Er2RhSi2 [C2/m] was studied in DFT (r2SCAN), where its mean atomic volume equals 19 Å^3/atom.
Within GFN1-xTB (tight binding), gamma-CuI [F4̄3m] is found to have a mean atomic volume of 30 Å^3/atom. In experiments on it, the volume is 29.08 Å³/atom (diffraction).
Within r2SCAN+U+rVV10, N₂H₈MnF₆ [P6₃mc] is found to have a mean atomic volume of 8 Å^3/atom.
SrZn2Cl6 [C2/m] was studied in r2SCAN+D4, where its mean atomic volume equals 27 Å^3/atom.
Within DFT (r2SCAN), Mo₂Ti [Cmmm] is found to have a mean atomic volume of 16 Å^3/atom.
Within DFT-PBEsol, palmierite-type V₂Sr₃O₈ ((0001) in-plane biaxial strain of -3.6%) is found to have a mean atomic volume of 13 Å^3/atom. As measured, unstrained V2Sr3O8 (R-3m) has a volume of 14.10 Å³/atom (diffraction).
Cu₃Pd₂Y [P6/mmm] was studied in DFT (r2SCAN), where its mean atomic volume equals 16 Å^3/atom.
Within DFT-PBEsol, Pd₂B [Pnnm] is found to have a mean atomic volume of 12 Å^3/atom. Experimentally, Pd2B (Pnnm) has a volume of 12.47 Å³/atom (diffraction).